Laboratory data

Task: give the experimental result for Zr (α, hcp, P63/mmc, 2 atoms per cell, phase stable below 840 C).
Answer: conventional cell volume 46.53 Å³, or 23.27 Å³ per atom

Task: give the experimental result for Cs2OsCl6 (cubic, Fm-3m, 36 atoms per cell).
Answer: conventional cell volume 1071 Å³, or 29.74 Å³ per atom

Q: What conventional cell volume has been measured for Fe2Nb (C14 Laves, P63/mmc, Z = 4, powder XRD)?
A: 159.8 Å³, or 13.32 Å³ per atom.

Task: give the experimental result for MgCO3 (R-3c, hexagonal axes, 30 atoms per cell).
Answer: conventional cell volume 278.5 Å³, or 9.28 Å³ per atom

Task: give the experimental result for UN (Fm-3m, 8 atoms per cell, polycrystal, 92.2% dense, X-ray diffraction).
Answer: conventional cell volume 116.9 Å³, or 14.61 Å³ per atom

Task: give the experimental result for Ho8CoIn3 (P63mc, 24 atoms per cell, X-ray powder diffraction).
Answer: conventional cell volume 632.5 Å³, or 26.35 Å³ per atom

Task: give the experimental result for Ba2TlCuO5 (P4/mmm, 9 atoms per cell, diffraction).
Answer: conventional cell volume 141.4 Å³, or 15.71 Å³ per atom

Q: What conventional cell volume has been measured for MnFe2O4 (spinel, Fd-3m, Z = 8)?
A: 618.5 Å³, or 11.04 Å³ per atom.

Q: What conventional cell volume has been measured for SnAu5 (R32, hexagonal axes, 18 atoms per cell, diffraction)?
A: 321.8 Å³, or 17.88 Å³ per atom.

Q: What conventional cell volume has been measured for ZrPb3F10 (Cmcm, 56 atoms per cell, diffraction)?
A: 811.4 Å³, or 14.49 Å³ per atom.

Q: What conventional cell volume has been measured for NaCrO2 (O3, R-3m, hexagonal axes, 12 atoms per cell)?
A: 120.9 Å³, or 10.08 Å³ per atom.

Q: What conventional cell volume has been measured for Zr5Si3 (P63/mcm, Z = 2, diffraction)?
A: 299.3 Å³, or 18.71 Å³ per atom.

Q: What conventional cell volume has been measured for SrMg2FeH8 (P-3m1, 12 atoms per cell, powder X-ray diffraction)?
A: 116.3 Å³, or 9.69 Å³ per atom.

Task: give the experimental result for Cr (bcc, Im-3m, 2 atoms per cell).
Answer: conventional cell volume 23.84 Å³, or 11.92 Å³ per atom

Task: give the experimental result for Ca2Bi (I4/mmm, 12 atoms per cell, X-ray diffraction).
Answer: conventional cell volume 368.5 Å³, or 30.71 Å³ per atom

Task: give the experimental result for C7H3F2N (P-1, 26 atoms per cell, 174 K, diffraction).
Answer: conventional cell volume 306.9 Å³, or 11.80 Å³ per atom

Task: give the experimental result for CsTmSiS4 (P212121, 28 atoms per cell, diffraction).
Answer: conventional cell volume 738.6 Å³, or 26.38 Å³ per atom

Task: give the experimental result for FeF3 (R-3c, hexagonal axes, 24 atoms per cell, diffraction).
Answer: conventional cell volume 311.6 Å³, or 12.98 Å³ per atom

Task: give the experimental result for TiU2 (hexagonal, P6/mmm, 3 atoms per cell).
Answer: conventional cell volume 57.83 Å³, or 19.28 Å³ per atom

Task: give the experimental result for ThAu2Ge2 (ThCr2Si2 type, I4/mmm, Z = 2, X-ray powder diffraction).
Answer: conventional cell volume 193.4 Å³, or 19.34 Å³ per atom

Q: What conventional cell volume has been measured for TbScSb (P4/nmm, Z = 2, 300 K, neutron powder diffraction)?
A: 151.3 Å³, or 25.22 Å³ per atom.

Q: What conventional cell volume has been measured for YbPH5CO7 (P-1, 30 atoms per cell, 293 K, diffraction)?
A: 308.2 Å³, or 10.27 Å³ per atom.

Task: give the experimental result for YBrO (P4/nmm, 6 atoms per cell).
Answer: conventional cell volume 122 Å³, or 20.34 Å³ per atom

Q: What conventional cell volume has been measured for Ca2MnO4 (I41/acd, 56 atoms per cell, 300 K, neutron powder diffraction)?
A: 649 Å³, or 11.59 Å³ per atom.

Q: What conventional cell volume has been measured for Mg12Ce (tetragonal, I4/mmm, 26 atoms per cell)?
A: 636.5 Å³, or 24.48 Å³ per atom.

Task: give the experimental result for SnH16C4I4N2O2 (P21/c, Z = 2, 296 K, diffraction).
Answer: conventional cell volume 808.2 Å³, or 13.93 Å³ per atom

Task: give the experimental result for C5Cl4 (P21/c, Z = 4, 100 K, diffraction).
Answer: conventional cell volume 631 Å³, or 17.53 Å³ per atom

Task: give the experimental result for LiFeP (anti-PbFCl structure, P4/nmm, 6 atoms per cell).
Answer: conventional cell volume 82.21 Å³, or 13.70 Å³ per atom

Task: give the experimental result for CI4 (I-42m, 10 atoms per cell, 298 K, neutron powder diffraction).
Answer: conventional cell volume 394.7 Å³, or 39.47 Å³ per atom

Q: What conventional cell volume has been measured for YSb (Fm-3m, 8 atoms per cell, diffraction)?
A: 234.3 Å³, or 29.28 Å³ per atom.

Q: What conventional cell volume has been measured for Pt2MnGa (L21, Fm-3m, 16 atoms per cell, 298 K)?
A: 233.7 Å³, or 14.61 Å³ per atom.

Q: What conventional cell volume has been measured for Ho2Ti2O7 (cubic pyrochlore, Fd-3m, 88 atoms per cell, single crystal, 300 K, single-crystal X-ray diffraction)?
A: 1030 Å³, or 11.71 Å³ per atom.